DFT results

We ran r2SCAN on orthorhombic Sr4Pt3P (Pmm2) and found that its energy above hull is 52 meV/atom, its cohesive energy is 4.43 eV/atom, its states at Fermi level is 0.31 per eV per atom, its unenhanced Sommerfeld coefficient is 5.84 mJ/(mol K²), its density is 7.48 g/cm³ and its formation energy with spin-orbit coupling is -0.937 eV/atom.
We ran r2SCAN on NbRhAuZn (P4mm) and found that its energy above hull is 25 meV/atom, its cohesive energy is 4.57 eV/atom, its states at Fermi level is 0.41 per eV per atom, its unenhanced Sommerfeld coefficient is 3.84 mJ/(mol K²), its density is 12.29 g/cm³ and its formation energy with spin-orbit coupling is -0.386 eV/atom.
We ran r2SCAN+rVV10 on AsSe (P-3m1) and found that its energy above hull is 35 meV/atom, its cohesive energy is 2.96 eV/atom, its states at Fermi level is 0.011 per eV per atom, its unenhanced Sommerfeld coefficient is 0.06 mJ/(mol K²) and its density is 5.55 g/cm³. In experiments on AsSe (monoclinic, P21/c), the density is 4.811 g/cm³.
We ran r2SCAN+DMFT at 600 K with a fixed double counting on monoclinic Ni5Pt2 (C2/m) and found that its magnetic ions' share of the states at the poorer edge of the gap by DMFT, taken as 0 if there is no gap or a wide band sets it is 0.00 % and its electronic heat capacity coefficient by DMFT is 58.1 mJ/(mol K²).
When orthorhombic LaPtCuGa5 (Imm2) is calculated with r2SCAN, the energy above hull is 65 meV/atom, the cohesive energy is 4.03 eV/atom, the states at Fermi level is 0.36 per eV per atom, the unenhanced Sommerfeld coefficient is 6.88 mJ/(mol K²), the density is 8.58 g/cm³ and the formation energy with spin-orbit coupling is -0.564 eV/atom.
We ran r2SCAN on tetragonal Sr2Pd3AgIn4 (P-4m2) and found that its energy above hull is 38 meV/atom, its cohesive energy is 3.43 eV/atom, its states at Fermi level is 0.49 per eV per atom, its unenhanced Sommerfeld coefficient is 11.6 mJ/(mol K²) and its density is 7.36 g/cm³.
We ran PBEsol+DMFT on hexagonal Hf2Cr2AlC3 (P6_3/mmc) and found that its electronic heat capacity coefficient γ is 34.712 mJ/(mol K²).
When the monoclinic Tb2Fe2CSi2 (010) surface (C2/m) (film thickness 3.9 Å) is calculated with PBEsol+DMFT, the electronic heat capacity coefficient γ is 23.429 mJ/(mol K²).
We ran r2SCAN on tetragonal SrFeRhSi2 (I-4m2) and found that its energy above hull is 70 meV/atom, its cohesive energy is 4.85 eV/atom, its states at Fermi level is 0.39 per eV per atom, its unenhanced Sommerfeld coefficient is 4.55 mJ/(mol K²) and its density is 5.69 g/cm³.
When tetragonal ZrTiSi (I4/mmm) is calculated with PBEsol+DMFT, the electronic heat capacity coefficient γ is 8.259 mJ/(mol K²).
When orthorhombic Nb3PN (Cmcm) is calculated with r2SCAN, the energy above hull is 48 meV/atom, the cohesive energy is 6.54 eV/atom, the states at Fermi level is 0.42 per eV per atom, the unenhanced Sommerfeld coefficient is 4.90 mJ/(mol K²) and the density is 7.79 g/cm³.
We ran PBEsol+DMFT on orthorhombic CoPt3Ti3Al (C222) (in the unit cell of CoAg3Ti3Al) and found that its electronic heat capacity coefficient γ is 15.544 mJ/(mol K²).
We ran r2SCAN on tetragonal CaIrGe2Si (I4mm) and found that its energy above hull is 121 meV/atom, its cohesive energy is 4.88 eV/atom, its states at Fermi level is 0.34 per eV per atom, its unenhanced Sommerfeld coefficient is 3.95 mJ/(mol K²), its density is 7.19 g/cm³ and its formation energy with spin-orbit coupling is -0.554 eV/atom.
We ran r2SCAN+U on tetragonal CrRhTiO6 (P4_2nm) and found that its energy above hull is 53 meV/atom, its states at Fermi level is 0.17 per eV per atom, its unenhanced Sommerfeld coefficient is 3.60 mJ/(mol K²) and its density is 5.42 g/cm³.
When orthorhombic Sr3Zn4 (Cmcm) is calculated with r2SCAN, the energy above hull is 18 meV/atom, the cohesive energy is 1.81 eV/atom, the states at Fermi level is 0.69 per eV per atom, the unenhanced Sommerfeld coefficient is 11.34 mJ/(mol K²) and the density is 4.56 g/cm³.
We ran PBEsol+DMFT on V2MoTe6 (C2/m) and found that its electronic heat capacity coefficient γ is 6.759 mJ/(mol K²).
We ran r2SCAN on tetragonal Ta4CoNi (I422) and found that its energy above hull is 0.0 meV/atom, its cohesive energy is 7.09 eV/atom, its states at Fermi level is 0.96 per eV per atom, its unenhanced Sommerfeld coefficient is 13.56 mJ/(mol K²), its density is 15.15 g/cm³ and its formation energy with spin-orbit coupling is -0.232 eV/atom.
We ran r2SCAN on Ba2PdPt4As3 (P-4m2) and found that its energy above hull is 114 meV/atom, its cohesive energy is 4.69 eV/atom, its states at Fermi level is 0.50 per eV per atom, its unenhanced Sommerfeld coefficient is 11.7 mJ/(mol K²), its density is 11 g/cm³ and its formation energy with spin-orbit coupling is -0.711 eV/atom.
When TlTi5Se8 (C2/m) is calculated with r2SCAN, the cohesive energy is 4.55 eV/atom, the states at Fermi level is 0.35 per eV per atom, the unenhanced Sommerfeld coefficient is 11.3 mJ/(mol K²), the density is 5.86 g/cm³ and the formation energy with spin-orbit coupling is -1.273 eV/atom.
When rock-salt NbC (Fm-3m) (+1.5% uniaxial strain along [111]) is calculated with PBEsol+DMFT, the electronic heat capacity coefficient γ is 1.794 mJ/(mol K²). Measurements on NbC (Fm-3m) find a Sommerfeld coefficient of 3 mJ/(mol K²) (from the normal state's heat capacity, on a pressed powder).
We ran r2SCAN+rVV10 on tetragonal HoAgTe2 (P-42_1m) and found that its isochoric heat capacity (50 K) is 57.2 J/(mol K), its isochoric heat capacity (100 K) is 84.4 J/(mol K), its isochoric heat capacity (200 K) is 95.6 J/(mol K), its isochoric heat capacity (298 K) is 98.0 J/(mol K), its isochoric heat capacity (600 K) is 99.2 J/(mol K) and its isochoric heat capacity (1000 K) is 99.6 J/(mol K).
When monoclinic Ag2Ni2PtO6 (C2/m) is calculated with r2SCAN+U, the energy above hull is 81 meV/atom, the states at Fermi level is 0.32 per eV per atom, the unenhanced Sommerfeld coefficient is 8.2 mJ/(mol K²), the density is 7.93 g/cm³ and the formation energy with spin-orbit coupling is -0.704 eV/atom.
We ran r2SCAN+U on monoclinic CaNiRuO6 (C2) and found that its energy above hull is 84 meV/atom, its states at Fermi level is 0.11 per eV per atom, its unenhanced Sommerfeld coefficient is 2.43 mJ/(mol K²) and its density is 4.58 g/cm³.
When tetragonal Hf2ZrGeO8 (I-42m) is calculated with r2SCAN, harmonic, the ratio of the lowest phonon gap's upper edge to its lower (1 if there is no gap) by r2SCAN is 1, the zero-point energy by r2SCAN is 72.2 meV per atom and the vibrational entropy at 298 K by r2SCAN is 218 J/(mol K).